DFT results

When zinc-blende ZnS is calculated with PET-MAD-S 1.6 (machine-learned potential), the average κ_L at 300 K is 43.66 W m-1 K-1 and the average κ_L at 300 K (isotopically pure) is 50.29 W m-1 K-1. In the lab, it shows a thermal conductivity of 0.27 W/(cm K), or 27 W/(m K) (cubic, 300 K).

We ran PET-OMAD-S (machine-learned potential) on perovskite KMgF3 (Pm-3m) (+1.6% biaxial strain in the (001) plane) and found that its average κ_L at 300 K is 4.950 W m-1 K-1, its lattice thermal conductivity κ_⊥ (normal to c) at 300 K is 4.731 W m-1 K-1, its c-axis lattice thermal conductivity at 300 K is 5.387 W m-1 K-1 and its average κ_L at 300 K (isotopically pure) is 4.996 W m-1 K-1. Experimentally, unstrained KMgF3 (Pm-3m) has a thermal conductivity of 10 W/(m K) (295 K).

When periclase (magnesium oxide) is calculated with PET-MAD-S 1.6+D3(BJ) (machine-learned potential), the average κ_L at 300 K is 61.31 W m-1 K-1 and the average κ_L at 300 K (isotopically pure) is 72.77 W m-1 K-1. Measurements on MgO (Fm-3m) find a thermal conductivity of 38 W/(m K) (ceramic, 298 K).

When magnesium germanium nitride (P3m1) ((0001) in-plane biaxial strain of +0.8%) is calculated with PET-MAD-S 1.6 (machine-learned potential), the average κ_L at 300 K is 49.52 W m-1 K-1, the lattice thermal conductivity κ_⊥ (normal to c) at 300 K is 53.71 W m-1 K-1, the c-axis lattice thermal conductivity at 300 K is 41.13 W m-1 K-1 and the average κ_L at 300 K (isotopically pure) is 54.90 W m-1 K-1.

We ran PBEsol on sphalerite-type cadmium telluride and found that its average κ_L at 300 K is 6.459 W m-1 K-1 and its average κ_L at 300 K (isotopically pure) is 6.621 W m-1 K-1. Experimentally, it has a thermal conductivity of 0.06 W/(cm K), or 6 W/(m K) (zincblende).

We ran PET-MAD-S 1.6 (machine-learned potential) on griceite (lithium fluoride) and found that its average κ_L at 300 K is 14.14 W m-1 K-1 and its average κ_L at 300 K (isotopically pure) is 14.23 W m-1 K-1. As measured, it has a thermal conductivity of 0.113 W/(cm K) (single crystal, at 273 or 293 K).

When anatase-type tin dioxide (I4₁/amd) is calculated with PET-OMAD-S (machine-learned potential), the average κ_L at 300 K is 19.30 W m-1 K-1, the lattice thermal conductivity κ_⊥ (normal to c) at 300 K is 19.44 W m-1 K-1, the c-axis lattice thermal conductivity at 300 K is 19.01 W m-1 K-1 and the average κ_L at 300 K (isotopically pure) is 19.76 W m-1 K-1. Experiment gives SnO2 (P42/mnm) a thermal conductivity of 0.29 W/(cm K). Experiment gives SnO2 (rutile, P42/mnm) a thermal conductivity of 55 W/(m K) (in the basal plane). Experiment gives SnO2 (tetragonal, P42/mnm) a thermal conductivity of 51.4 W/(m K) (single crystal, along c, 298 K, laser flash).

When AlGa₂P₃ (I4̄m2) is calculated with PET-OMat-S (machine-learned potential), the average κ_L at 300 K is 41.14 W m-1 K-1, the lattice thermal conductivity κ_⊥ (normal to c) at 300 K is 44.89 W m-1 K-1 and the average κ_L at 300 K (isotopically pure) is 42.29 W m-1 K-1.

We ran PET-OMat-S (machine-learned potential) on ordered In₀.₅Al₀.₅P (P4̄m2) (-1.2% strain applied along the [100] axis) and found that its average κ_L at 300 K is 33.87 W m-1 K-1, its lattice thermal conductivity κ_⊥ (normal to c) at 300 K is 37.87 W m-1 K-1, its c-axis lattice thermal conductivity at 300 K is 25.87 W m-1 K-1 and its average κ_L at 300 K (isotopically pure) is 33.96 W m-1 K-1.

When fluorite-type barium chloride is calculated with PET-OMAD-S+D3(BJ) (machine-learned potential), the average κ_L at 300 K is 3.377 W m-1 K-1 and the average κ_L at 300 K (isotopically pure) is 3.407 W m-1 K-1.